Calculations on ZnMoTeO6 in P21212 with DFT (r2SCAN) yield a volume per atom of 13 Å^3/atom. Experiment gives it a volume of 13.16 Å³/atom (293 K, diffraction). With r²SCAN+U+rVV10, we obtain for KAg2VBr6 in P1 a volume per atom of 28 Å^3/atom. Calculations on Y7Ir2Bi2 in Imm2 with DFT (r2SCAN) yield a volume per atom of 28 Å^3/atom. With DFT (r2SCAN), we obtain for CeNiIn in P-62m a volume per atom of 21 Å^3/atom. With HSEsol, we obtain for Ti2NiPdGa2 in P-6m2 (external pressure of 12 GPa) a volume per atom of 13 Å^3/atom. With DFT (r2SCAN), we obtain for Ti3Nb2Ge3 in P63/mcm a volume per atom of 17 Å^3/atom. Calculations on PdPtP4 in P21/c with r²SCAN+rVV10 yield a volume per atom of 16 Å^3/atom. Calculations on ZrTaSiGe3 in Pmm2 (superlattice, 1/1 stacking) with HISS yield a volume per atom of 16 Å^3/atom.